DFT results

DFT-r2SCAN gives KCN$_{7}$ in P2$_{1}$/c an E$_{f}$ of 0.21 eV/atom. DFT-PBEsol gives Li$_{5}$MnPt$_{6}$ in Immm (ferromagnetic (001) planes stacked antiferromagnetically) (remark: doubtful) an energy difference ΔE with respect to the ferromagnetically initialised state of 29.60 meV per Mn atom. AM05 predicts that ordered Hf$_{0.5}$Ti$_{0.5}$Mn$_{2}$ in F$\bar{4}$3m has an E$_{f}$ of -0.30 eV/atom. DFT-r2SCAN gives Mn$_{3}$RhAs$_{4}$ in P2/m a net spin moment of 1.47 μB/atom. r²SCAN+rVV10 predicts that LiAg$_{2}$CuBr$_{4}$ in Pmn2$_{1}$ has a splitting of the top two valence bands of 0.00 eV. r²SCAN+rVV10 gives K$_{2}$LaAcTe$_{4}$ in P2/m a bulk-to-shear modulus ratio of 1.65, a compressional wave velocity of 3.15 km/s, a shear sound velocity of 1.83 km/s, an average sound velocity of 2.03 km/s, a Debye characteristic temperature of 177 K and a minimum lattice thermal conductivity of 0.33 W/m-K. r²SCAN+rVV10 shifted to the HSE06 gap predicts that BiF$_{5}$ in C2/c has a n(0) of 1.61, an electronic part of the relative permittivity (ε$_{el}$) of 2.60, a n(589 nm) of 1.64, a birefringence in the long-wavelength limit of 0.106, a birefringence (λ = 589 nm) of 0.118 and a V$_{d}$ of 31. r²SCAN+U gives gillespite-type CaCrSi$_{4}$O$_{10}$ a m$_{n}$* parallel to the (001) plane of 0.69 m_e and an electron effective mass along the c axis of 0.66 m_e. r²SCAN shifted to the HSE06 gap + SOC gives Rb2PbSnCl6 in P21/c a calculated absorption onset relative to the band gap of 0.19 eV, an optical absorption edge at 10 μm⁻¹ (direct transitions only) of 3.07 eV, an α$_{dir}$(589 nm) of 0.27 per μm and a η$_{max}$ of an ideal 0.5 μm thick solar cell (direct transitions only) of 17.7 %. r²SCAN+rVV10 predicts that amorphous germanium-tellurium (46 at.% Ge and 54 at.% Te) (remark: a learned potential made the glass; this method failed its lab check; its conductivities tend to be low) has an AF thermal conductivity at 600 K of 0.181 W/m-K. DFT-r2SCAN predicts that Hf$_{4}$IrAs in P4/mcc has a Re ε$_{r}$ at 633 nm wavelength of -1.3 and an imaginary part of the dielectric function at 633 nm of 18. DFT-HSE06 predicts that C14H13BrO3 in P-1 has a calculated lowest direct bandgap of 4.41 eV and a calculated fundamental gap including spin–orbit effects of 4.40 eV. r²SCAN+rVV10 gives Bi-II a hyperbolic spectral bandwidth Δ(ħω) of 0.00 eV and an interband ε$_{2}$ averaged over 800–2500 nm of 20. r²SCAN + SOC gives holes in B20 RuGe in P213 (remark: The undoped crystal's own electrons and holes change the coefficient by 10 μV/K or more up to 10²⁰ per cm³ at 300 K, up to 10²¹ at 600 K and up to 10²¹ at 900 K, and the second set's often at heavier doping and lower temperature too. Those values, of which some even have their sign reversed, hang on the gap, and on giving electrons and holes the same relaxation time. HSE06 gives these bands a gap of 0.52 eV) a Seebeck coefficient at 300 K and a carrier concentration of 1e+18 cm⁻³ of -57 μV K⁻¹, a Seebeck coefficient at 300 K and a carrier concentration of 1e+19 cm⁻³ of -32 μV K⁻¹, a Seebeck coefficient at 300 K and a carrier concentration of 1e+20 cm⁻³ of 144 μV K⁻¹ and a Seebeck coefficient at 300 K and a carrier concentration of 1e+21 cm⁻³ of 124 μV K⁻¹. DFT-HSE06 gives BaLaCuSe$_{3}$ in Cmcm a calculated bandgap energy of 2.02 eV. PBE0 predicts that O-site S neighboring a vacant Ga site in monoclinic Ga$_{2}$O$_{3}$ (remark: S_O–v_Ga(+3) can rearrange into a lower defect; S_O–v_Ga can rearrange into a lower defect) has a charge-state transition level (3+/0) referenced to the VBM of 2.92 eV. PET-OMAD-S (machine-learned potential) gives neutral Si on the Sn site in Zr$_{5}$Sn$_{3}$Si in P6$_{3}$/mcm (36-atom supercell, elemental reference states) an energy of formation of -0.15 eV. DFT-r2SCAN gives Rb in Fm$\bar{3}$m an average Bader volume of Rb of 92.5 Å³. r²SCAN+SOC predicts that CaInSi in P63/mmc (at 2 GPa) has an electronic density of states near the Fermi level (within about 0.2 eV) of 0.378 states/eV per atom. MS-B86bl gives TaPt4Zn3 in P4/mmm (remark: doubtful: it includes the strain energy of another functional's geometry) an E$_{f}$ of -0.61 eV/atom. DFT-r2SCAN gives NiIr3 in P4/mmm an elastic constant C$_{11}$ of 615 GPa, an elastic constant C$_{12}$ of 162 GPa, an elastic constant C$_{13}$ of 233 GPa, an elastic constant C$_{33}$ of 441 GPa, an elastic constant C$_{44}$ of 240 GPa and an elastic constant C$_{66}$ of 176 GPa. DFT-r2SCAN predicts that YCd$_{3}$ in Cmcm has a L* value of 81, an a* value of 2, a CIE b* of 5 and a metric chroma C*$_{ab}$ of 5. DFT-r2SCAN gives Y$_{2}$Pd$_{3}$ZnGe$_{4}$ in P$\bar{4}$m2 an elastic constant C$_{11}$ of 155 GPa, an elastic constant C$_{12}$ of 71.2 GPa, an elastic constant C$_{13}$ of 112 GPa, an elastic constant C$_{33}$ of 153 GPa, an elastic constant C$_{44}$ of 37.0 GPa and an elastic constant C$_{66}$ of 43.4 GPa. DFT-r2SCAN predicts that Y$_{6}$In$_{2}$C in Fm$\bar{3}$m has an unscreened Drude plasma energy of 2.15 eV, a ħω of the lowest plasmon of 12.90 eV, a plasmonic FOM (−Re ε/Im ε) at 633 nm of 0.06, an α$_{s}$ (opaque sample) of 50 %, a daylight transmittance of a 10 nm film of 35 % and an interband ε$_{2}$ averaged over 800–2500 nm of 28. r²SCAN+rVV10 gives Ba$_{2}$Se$_{3}$ in Cmc2$_{1}$ (remark: without LO-TO splitting) a highest phonon wavenumber at q = 0 (without LO–TO splitting) of 210 1/cm. DFT-r2SCAN gives VFeCoBe in F$\bar{4}$3m an average V Bader charge of 1.02 e, an average Fe Bader charge of -1.10 e, an average Co Bader charge of -1.43 e and an average Be Bader charge of 1.51 e. DFT-HSE06 predicts that KSb(CO$_{3}$)$_{2}$ in C2/c has a calculated bandgap energy of 5.82 eV. DFT-HSE06 predicts that a (103)-oriented surface of Na$_{3}$Ca$_{2}$BiO$_{6}$ in Fddd (outermost layer O, subsurface Na$_{3}$Ca$_{2}$BiO$_{4}$, from the bulk band edges) has a surface IP of 5.99 eV. r²SCAN + SOC gives n-type conduction in Cu$_{2}$ZnSiTeSe$_{3}$ in Cm (remark: The undoped crystal's own electrons and holes change the coefficient by 10 μV/K or more up to 10¹⁸ per cm³ at 900 K, and the second set's often at heavier doping and lower temperature too. Those values hang on the gap, and on giving electrons and holes the same relaxation time. r2SCAN usually makes a gap too narrow. HSE06 gives these bands a gap of 1.27 eV) a (S²σ/τ)_max at T = 300 K subject to abs(S) ≥ 100 μV/K of 2.9 ×10¹⁰ W/(m K² s), a (S²σ/τ)_max at T = 600 K subject to abs(S) ≥ 100 μV/K of 10 ×10¹⁰ W/(m K² s) and a (S²σ/τ)_max at T = 900 K subject to abs(S) ≥ 100 μV/K of 27 ×10¹⁰ W/(m K² s). DFT-HSE06 predicts that Ca2ZnN2 in I4/mmm has a calculated bandgap energy of 1.65 eV. In the lab, it shows a band gap of 1.6 eV (crystalline Ca2ZnN2, powder). r²SCAN+U predicts that RaFeO$_{2}$Br in Cmcm has a size of the spin moment per iron atom with spin-orbit interaction included of 3.86 Bohr magnetons and a size of the spin moment per oxygen atom with spin-orbit interaction included of 0.29 Bohr magnetons. r²SCAN shifted to the HSE06 gap predicts that SrMg$_{2}$MoN$_{4}$ in Pmn2$_{1}$ has an optical absorption edge at 1 μm⁻¹ (direct transitions only) of 4.17 eV, a calculated absorption onset relative to the band gap of 0.20 eV, an optical absorption edge at 10 μm⁻¹ (direct transitions only) of 4.26 eV, an α$_{dir}$(589 nm) of 0.00 per μm and a η$_{max}$ of an ideal 0.5 μm thick solar cell (direct transitions only) of 0.0 %.